Computed values

Crystal & Space group & Case & Theory & Remark & Result & lab value \\
\hline
CaTe(100)/CrN(100) & - & - & r²SCAN+rVV10 with HSE06 band edges & - & hole barrier from the film into the substrate -0.07 eV; electron barrier from the substrate into the film 0.33 eV & - \\
YFeTeO$_{6}$ & P-31c, No. 163 & - & r²SCAN+U & - & V/N 12.5 Å³ per atom & - \\
CaFeCoGe2 & I-4m2 & - & r2SCAN meta-GGA & - & number of electrons in occupied 4p states per Ge atom 3.4; centroid of the occupied Ge 4p PDOS (E$_{F}$ = 0) -3.25 eV & - \\
Y$_{8}$CTe$_{3}$S$_{3}$ & R-3m, No. 166 & selenium replacing sulfur, substituted fraction x = 1/6 & GAM & doubtful: it includes the strain energy of another functional's geometry & substitution energy 0.69 eV & - \\
FeH$_{3}$C$_{4}$PO$_{4}$ & Cc, No. 9 & - & r²SCAN+rVV10 shifted to the HSE06 gap & - & direct absorption onset at α = 1 μm⁻¹ 4.87 eV; computed absorption onset relative to the band gap 0.05 eV; direct absorption onset at α = 10 μm⁻¹ 5.14 eV; α$_{direct}$ at λ = 589 nm 0.00 per μm; theoretical maximum power conversion efficiency of a 0.5 μm thick solar cell from direct absorption 0.0 % & - \\
Ag$_{2}$SiTe$_{2}$Se & Cmc2$_{1}$, No. 36 & - & r²SCAN+rVV10 & has imaginary modes & maximum imaginary frequency in the phonon spectrum (given as negative) -8 cm-1; maximum phonon frequency 400 cm-1; maximum ω$_{LO}$(Γ) 392 cm-1 & - \\
NiIrTeO6 & P-31c & - & r²SCAN+U & - & rms displacement of O along c at 298 K 0.076 Å; root-mean-square displacement of oxygen perpendicular to the c axis at 298 K 0.073 Å & - \\
WCo$_{7}$ & Fm-3m, No. 225 & - & HSE12s & - & density of states N(E) averaged over approximately E$_{F}$ ± 0.2 eV 0.265 states/eV per atom; spin polarization ratio near the Fermi energy -8.10 %; largest atomic spin magnetic moment 2.396 μ_B & - \\
Au$_{2}$MnSn & P4/mmm, No. 123 & - & r2SCAN meta-GGA & - & magnitude of the Mn spin magnetic moment with spin-orbit coupling 4.26 μ_B; net spin moment with SOC 4.34 μB per formula unit & - \\
RbNaTiO$_{3}$ & C2/c, No. 15 & - & r2SCAN meta-GGA & - & rubidium electric field gradient (V$_{zz}$) 6.95 ×10²¹ V/m²; asymmetry parameter of the electric field gradient at Rb 0.19; absolute value of the nuclear quadrupole coupling constant of rubidium 22.4 MHz; max. NQR freq. (Rb) 11.3 MHz; sodium electric field gradient (V$_{zz}$) -0.84 ×10²¹ V/m²; asymmetry parameter of the electric field gradient at Na 0.10 & - \\
WC-type ZrS & P-6m2 & +1% biaxial strain in the (10-10) plane & PET-OMAD-S (machine-learned potential) & - & lowest ω$_{opt}$(Γ) (< 0 if imaginary) 310.2 cm-1 & - \\
Ba3HfV2O9 & C2 & - & r²SCAN+U & - & mean Ba Bader volume 20.7 Å^3; mean Hf Bader volume 9.8 Å^3; mean V Bader volume 7.1 Å^3; mean O Bader volume 12.4 Å^3 & - \\
PbBi2S4 & R-3m & no spin & r2SCAN meta-GGA & - & K$_{0}$ 26 GPa & PbBi2S4 (galenobismutite, Pnma): bulk modulus = 43.9 GPa (single crystal, single-crystal X-ray diffraction) \\
WMoNiB$_{2}$ & Imm2, No. 44 & - & r2SCAN meta-GGA & - & resistivity × MFP, worst axis 19.3 ×10⁻¹⁶ Ω m² & - \\
La$_{9}$Ce$_{3}$N$_{13}$ & R3, No. 146 & - & r2SCAN meta-GGA & - & magnetic moment per atom 0.00 μB per atom & - \\
HfNb2 & P-62m & - & PET-OMat-S (machine-learned potential) & - & E$_{form}$ 0.24 eV per atom & - \\
a-Zr$_{0.9}$La$_{0.1}$O$_{1.95}$/GaN interface & - & - & r²SCAN with hybrid band edges & a learned potential made the glass; this method failed a lab check: barrier for electrons & electron barrier from the semiconductor into the insulator 1.278 eV & - \\
Cd$_{2}$ZnTe$_{2}$Se & Cm, No. 8 & - & HSE06 hybrid DFT & - & computed electronic band gap 1.55 eV & - \\
FeAlO$_{3}$ & R-3, No. 148 & - & r²SCAN+U & - & V/N 9.4 Å³ per atom & FeAlO3 (Pna21): volume = 9.82 Å³/atom (30 K, diffraction) \\
HgCl$_{2}$ (mercuric chloride) & Pnma, No. 62 & - & PBE0 & it relaxed far from the starting structure & a-axis length 14.111 Å; lattice parameter b 6.582 Å; unit cell dimension c 4.201 Å & a = 12.735, b = 5.963, c = 4.325 Å (diffraction, on the paper's own axes) \\
In2Tl2Al3Sb7 & R3m & - & DFT (PBEsol) & - & E$_{form}$ 0.00 eV per atom & - \\
BaTaF7 & Pa-3 & - & r2SCAN meta-GGA & - & maximum phonon frequency 651 cm-1; maximum ω$_{LO}$(Γ) 651 cm-1; centroid of the phonon DOS 283 cm-1; first-moment Debye temperature 544 K; widest gap in the phonon density of states 83 cm-1; zero-point energy (ZPE) 52.7 meV per atom & - \\
YPd$_{9}$Au$_{2}$ & P4/mmm, No. 123 & - & r2SCAN meta-GGA & - & density of states at the Fermi level 0.92 per eV per atom & - \\
BaCa$_{6}$Mg$_{6}$ & Immm, No. 71 & - & r2SCAN meta-GGA & - & K$_{0}$ 24 GPa & - \\
YPt$_{2}$ contact on H-terminated diamond(110) & - & - & r²SCAN with HSE06 band edges & this method failed its lab check & n-type barrier height 4.42 eV; p-type barrier height 0.88 eV & - \\
Pd8Te & I4/mmm & - & r²SCAN+rVV10 & - & magnetic moment per atom 0.00 μB per atom & - \\
In$_{3}$AlNSb$_{3}$ & P3m1, No. 156 & lattice parameters set to In$_{3}$AlNAs$_{3}$ values & LAK & - & density of states N(E) averaged over approximately E$_{F}$ ± 0.2 eV 0.108 states/eV per atom & - \\
SrZr$_{0.25}$Sn$_{0.75}$O$_{3}$ & Pnma, No. 62 & random solid solution & r2SCAN meta-GGA & - & energy of mixing -6.0 meV per atom; regular-solution interaction parameter -0.160 eV per shared site; calculated density 6.13 g/cm^3; relative excess volume V^E/V$_{Vegard}$ 0.0 % & - \\
Ag$_{6}$InAl$_{2}$ & C2/c, No. 15 & - & r2SCAN meta-GGA & - & number of electrons in occupied 3p states per Al atom 2.5; centroid of the occupied Al 3p PDOS (E$_{F}$ = 0) -3.80 eV & - \\
EuAg$_{2}$GeSe$_{4}$ & I222, No. 23 & - & r²SCAN+rVV10 & - & highest spin moment in any atom-centred sphere 6.90 μ_B & - \\
BaLaON & R3m, No. 160 & - & r2SCAN meta-GGA & - & m$_{e}$* 0.66 m0 & - \\
SrCa2BiP & P4/mmm & - & r²SCAN+rVV10 & - & V/N 33.4 Å³ per atom & - \\